In4AlPAs4 (Cm), -1% isotropic strain within the (010) plane by HSE06@PBE -> calculated E_g (direct) 0.892 eV
Sr3Ge2As4 (P21/c) by PET-MAD-S 1.6 (machine-learned potential) -> volume 28 Å³ per atom; vs measured: volume = 27.21 Å³/atom (diffraction)
PtS2 (P-3m1), sheet, 1 layer by optB88-vdW -> cleavage energy 0.5 J/m2
TiRhCoAl (P4mm) by PBEsol -> stiffness matrix element C13 152.9 GPa, stiffness matrix element C33 316.5 GPa, stiffness matrix element C44 89.34 GPa, Drude plasma energy ħω_p averaged over directions 3.275 eV, in-plane Drude plasma frequency 3.690 eV, Drude plasma frequency for light polarized along c 2.224 eV
Cs2Hg3Po4 (C222) by r²SCAN+rVV10 -> density 7.95 g/cm3, crystal binding energy relative to isolated atoms 1.97 eV atom⁻¹, N(E_F) 0.013 per eV per atom
RbFe2SeS2 (Cmcm) by r2SCAN -> ΔE_f -0.9 eV atom⁻¹
Sc2AsTe (P63/mmc) by PBEsol -> resistivity ρ at 300 K 25 μΩ-cm
(010)-oriented Cd2HgS2Se surface (Cm), 8.3 Å thick film by Stillinger-Weber (force field) -> surface energy per unit area 0.8 J/m2
Li3CuI4 (P-43m) by r2SCAN -> volume 31 Å³ per atom
α-VO(SO4) (P4/n) by r²SCAN+U+rVV10 -> ΔE_f -1.9 eV atom⁻¹; vs measured: VO(SO4) (phase not stated): formation enthalpy = -312.5 kcal/mol, or -1.936 eV/atom (298 K)
W2MoC3 (P-6m2) by SevenNet-0 (machine-learned potential) -> softest optical mode frequency at q = 0 (negative if unstable) 82.98 1/cm
WS2 with 20% MoS2, doped with 10^16.8 cm⁻³ Ta, grown at 800 °C with anion share 1 and 10^−4 bar of hydrogen, annealed at 675 °C by VASP (PBEsol with hybrid band edges) (remark: hydrogen from H2 or its compound with the anion, whichever gives it the lower chemical potential) -> log₁₀(p/cm⁻³) 16.09, dopant supersaturation -1.19 eV
Ba3Se2Cl2 (R-3m) by r2SCAN -> volume 35 Å³ per atom
Ca2Mg2GeSi (P4mm) by derived from G0W0@r²SCAN -> calculated G0W0 band gap 0.62 eV
TiV2Re (Fm-3m) by r2SCAN -> volume 14 Å³ per atom
zinc-blende InP (F-43m) by PBEsol on HSE06 bands+SOC -> μ_n (directional avg., T = 300 K) 3680 cm² V⁻¹ s⁻¹, one-third of the trace of the hole mobility tensor at 300 K 169.4 cm² V⁻¹ s⁻¹; vs measured: electron mobility = 4600 cm²/(V s) (sphalerite, 298 K), hole mobility = 150 cm²/(V s) (295 K)
Ca2PBr (I41/amd) by r2SCAN -> volume 27 Å³ per atom
KNa2Cu3Sb2 (R-3m), temperature: 600, bands: hse06, doping: 20 by Boltzmann transport at a constant relaxation time (r²SCAN's bands fitted to HSE06's, with spin-orbit coupling) -> Seebeck coefficient at 600 K and a hole concentration of 10²⁰ cm⁻³ in the constant relaxation time approximation 127 μV/K, conductivity effective mass at a hole concentration of 10²⁰ cm⁻³ and 600 K 0.62 m₀, complexity factor (p-type, 10²⁰ carriers/cm³, 600 K) 0.8, (S²σ)_max for hole doping (CRTA, τ = 10 fs, T = 600 K) 8.4 μW/(cm K²), p-type PF_max (best axis, 600 K, τ = 10 fs) 23.6 μW/(cm K²), p-type power factor anisotropy at 600 K (best-axis peak over worst-axis value at the same doping) 1.8
fcc Ca by AM05 -> stiffness matrix element C44 14.68 GPa, Drude plasma energy ħω_p averaged over directions 4.198 eV, directionally averaged resistivity–mean free path product 11.99 10⁻¹⁶ Ω m², Poisson's ratio from the Hill-averaged bulk and shear moduli 0.293, longitudinal wave velocity of the polycrystalline aggregate 4.244 km/s, transverse wave speed c_T in a polycrystalline solid 2.296 km/s; vs measured: C44 = 16.3 GPa (inelastic neutron scattering), Poisson's ratio = 0.305 (fcc (A1), 348 K), longitudinal speed of sound = 4180 m/s (fcc (A1), 348 K), transverse speed of sound = 2.49 km/s
1T-Nb2CS2 (P-3m1) by r²SCAN+rVV10 -> magnetic moment 0.0 μB per atom
LiMnBr3 (P6322) by r²SCAN+U+rVV10 -> density 4.26 g/cm3, signed distance to the hull of all other phases (positive above) 43 meV/atom
CdSb2S3Br2 (C2/m) by r²SCAN+D4 -> m_e* 0.42 m₀
Hf4CN3 (R-3m), (11-20) surface, 6.4 Å film by PET-MAD-S 1.6 (machine-learned potential) -> surface energy per unit area 3.1 J/m2
InTa2S4 (R-3m) by r²SCAN+rVV10 -> volume 20 Å³ per atom
AlB2N3 (I-4m2), -1% isotropic strain within the (100) plane by LDA -> m_e* 0.43 m₀
Cr5O12 (R-3) by r²SCAN+U -> ΔE_f -1.8 eV atom⁻¹; vs measured: Cr5O12 (Pbcn): formation enthalpy = -2935.1 kJ/mol (298 K)
SnCN2 (R-3m) by HSE06 -> calculated E_g 1.0 eV
CaGa2SiO6 (P21/c) by r2SCAN -> magnetic moment 0.0 μB per atom
CsNiCl3 (P63/mmc) by PET-OMat-S (machine-learned potential) -> stiffness matrix element C44 2.67 GPa, Poisson's ratio from the Hill-averaged bulk and shear moduli 0.323, longitudinal wave velocity of the polycrystalline aggregate 2.624 km/s, transverse wave speed c_T in a polycrystalline solid 1.343 km/s, θ_D from elastic constants 148.0 K; vs measured: C44 = 6 GPa (295 K, ultrasonic phase comparison)
Ti2Ag (I4/mmm) by PBEsol -> density 6.794 g/cm3, average nearest-neighbor distance 2.807 angstrom, unit-cell parameter a 2.883 angstrom, unit-cell edge length c 11.97 angstrom, average Ag-site bond length (8 nearest neighbors) 2.889 angstrom; vs measured: a = 2.96, c = 11.85 Å (MoSi2 type (C11b), converted to the accepted unit cell)
Mn3SnBi2 (P63/mmc) by r2SCAN -> density 8.40 g/cm3, signed distance to the hull of all other phases (positive above) 23 meV/atom, crystal binding energy relative to isolated atoms 2.94 eV atom⁻¹, N(E_F) 0.31 per eV per atom
ZnAl (P63/mmc) by r2SCAN -> density 5.04 g/cm3, signed distance to the hull of all other phases (positive above) 31 meV/atom, crystal binding energy relative to isolated atoms 2.50 eV atom⁻¹, N(E_F) 0.32 per eV per atom